DFT results

[r2SCAN+rVV10] rocksalt NdTe: ΔEf = -1.68 eV/atom; vs expt.: formation enthalpy = -72 kcal/mol (298 K)
[r2SCAN] aluminum lead zirconium oxide (Al2PbZrO6) (space group R3, no. 146), R3 order with 50% unlike pairs: ΔEf = -2.85 eV/atom
[PBEsol+D3(BJ)] BaCaMg4Bi4 (space group Cmmm) (remark: doubtful: it includes the strain energy of another functional's geometry): ΔEf = -0.53 eV/atom
[HSE06] magnesium gallium bismuth oxide (Mg2GaBiO6) (space group R3, no. 146): ΔEf = -1.85 eV/atom
[r2SCAN+D3] calcium copper oxide (Ca2CuO3) (space group Immm, no. 71): ΔEf = -2.47 eV/atom
[r2SCAN+rVV10] TlZrS2Cl (space group P21/m): ΔEf = -1.56 eV/atom
[HSE06] Ga2SbBi (space group I-42d, no. 122) (remark: doubtful: it includes the strain energy of another functional's geometry): ΔEf = -0.14 eV/atom
[r2SCAN] iron cobalt arsenide (FeCoAs2) (space group P21/m, no. 11): ΔEf = -0.13 eV/atom
[r2SCAN] intermetallic Lu3Co4Tl3 (space group Cmmm, no. 65): ΔEf = -0.17 eV/atom
[PET-OMat-S (machine-learned potential)] intermetallic HfAl5 (space group Cmmm, no. 65): ΔEf = -0.21 eV/atom
[PBEsol] magnesium mercury manganese telluride (MgHg2MnTe4) (space group P-4m2, no. 115) (remark: not the ground state): ΔEf = -0.25 eV/atom
[r2SCAN+rVV10] Cs2RaO2 (space group R-3m): ΔEf = -1.75 eV/atom
[PET-OMat-S (machine-learned potential)] intermetallic TiCu2Ga (space group Fm-3m, no. 225): ΔEf = -0.24 eV/atom
[WC] rhenium silver fluoride (ReAgF6) (space group R-3, no. 148): ΔEf = -1.99 eV/atom
[r2SCAN] cesium barium cadmium arsenide (Cs2BaCdAs2) (space group C2, no. 5): ΔEf = -0.74 eV/atom
[r2SCAN+rVV10] orpiment (As2S3): ΔEf = -0.17 eV/atom; vs expt.: formation enthalpy = -92 kJ/mol (with the value derived for the crystal, at 298 K, by fluorine combustion calorimetry)